HSE06 hybrid DFT gives C4H10N2 (P2_1/c, #14) a theoretical E_gap of 6.16 eV.

DD-RSH-CAM with spin-orbit coupling predicts that Tl3BO3 (P63/m) has a theoretical E_gap of 2.53 eV.

HSE06 hybrid DFT predicts that O4 Th1 Ti1 (I4_1/amd, #141) has a theoretical E_gap of 5.50 eV.

HSE06+D3(BJ) gives C10H6Cl2AuI4N2 (P-1, #2) ((001) biaxial strain, ε = -1%) a theoretical E_gap of 0.00 eV.

WC predicts that CdHgS2 (P-4m2) (3 + 3 superlattice) (remark: doubtful: the gap is so narrow that the bands may be crossed or inverted) has a theoretical E_gap of 0.11 eV.

MS1 gives C1 Mo1 Zr1 (P31m, #157) (cell parameters taken from TiMoC) a theoretical E_gap of 0.00 eV.

r2SCAN meta-GGA predicts that triclinic silver dimolybdate has a theoretical E_gap of 1.74 eV. When it is measured, the band gap is 2.63 eV (diffuse reflectance).

HSE06 hybrid DFT predicts that Si3Ge5 (R3m) (+3% biaxial strain in the (0001) plane, other dimensions held) has a theoretical E_gap of 0.69 eV.

r2SCAN meta-GGA predicts that MoPt14Zn (P4/mmm) has a theoretical E_gap of 0.00 eV.

BLYP predicts that tetragonal VIr has a theoretical E_gap of 0.00 eV.

DD-RSH-CAM predicts that CdPbF6 (R-3) (+3% biaxial strain in the (0001) plane, other dimensions held) has a theoretical E_gap of 7.56 eV.

HISS+SOC predicts that Cs3Rb3Au2Br4 (C2/m) has a theoretical E_gap of 3.76 eV.

HSE06 hybrid DFT predicts that Sc2TeO6 (scandium tellurate) (P321, #150) has a theoretical E_gap of 5.05 eV.

DD-r2SCANH with spin-orbit coupling predicts that LiYS2 (R-3m) has a theoretical E_gap of 3.41 eV.

HSE06 hybrid DFT gives cubic perovskite AgMgF3 a theoretical E_gap of 4.24 eV.

r2SCAN meta-GGA predicts that Cl6 Fe2 Tl1 (C2/c, #15) has a theoretical E_gap of 0.43 eV.

HSE06 hybrid DFT predicts that Mg3In2Te4 (P-3m1) has a theoretical E_gap of 0.97 eV.

PBE0 gives wolframite-type magnesium tungstate a theoretical E_gap of 5.72 eV. Experiment gives it a band gap of 4.95 eV (77 K, excitation threshold of thermally stimulated luminescence).

HSE06 hybrid DFT predicts that Gd1 I6 K1 Rb2 (C2, #5) has a theoretical E_gap of 4.19 eV.

HSE06 hybrid DFT gives m-gallium telluride a theoretical E_gap of 1.97 eV. As measured, GaTe (C2/m) has a band gap of 1.65 eV (micro-photoluminescence).

CAM-B3LYP predicts that GeAsSe (Pnna) (+0.75% biaxial strain in the (001) plane) has a theoretical E_gap of 5.03 eV.

HSE06 hybrid DFT predicts that C13H14Cl2SiZr (P-1, #2) has a theoretical E_gap of 3.70 eV.

DFT (PBEsol) gives MgCdO2 (I-42d) (at 12 GPa) a theoretical E_gap of 1.42 eV.

HSE06 hybrid DFT predicts that Ba2 Lu1 Nb1 O6 (Fm-3m, #225) has a theoretical E_gap of 4.53 eV.

HSE06 hybrid DFT gives Ca1 Co1 Ge2 Ni1(100) (I-4m2, #119) (thickness t = 5.9 Å) a theoretical E_gap of 0.00 eV.

r2SCAN meta-GGA predicts that In1 Pd6 Zn3 (P2_1/m, #11) has a theoretical E_gap of 0.00 eV.

r2SCAN meta-GGA predicts that ordered Ga0.25Al0.75As0.25Sb0.75(11-20) (P3m1, #156) (thickness t = 8.5 Å) has a theoretical E_gap of 1.52 eV.

r2SCAN meta-GGA gives Ga1 Rh2 Sb1 Ta2 (I-42d, #122) a theoretical E_gap of 0.92 eV.

DFT (PBEsol) gives Ag4 F3 H1 (Pm-3m, #221) a theoretical E_gap of 0.63 eV.

HSE06 hybrid DFT predicts that La2MgGaS5 (Cmc21) has a theoretical E_gap of 0.00 eV.

HSE06 hybrid DFT predicts that O4 Sn2 Zr1 (P4_2/mbc, #135) has a theoretical E_gap of 2.71 eV.

HSE06 hybrid DFT gives Li4NiGeO6 (C2) a theoretical E_gap of 3.19 eV.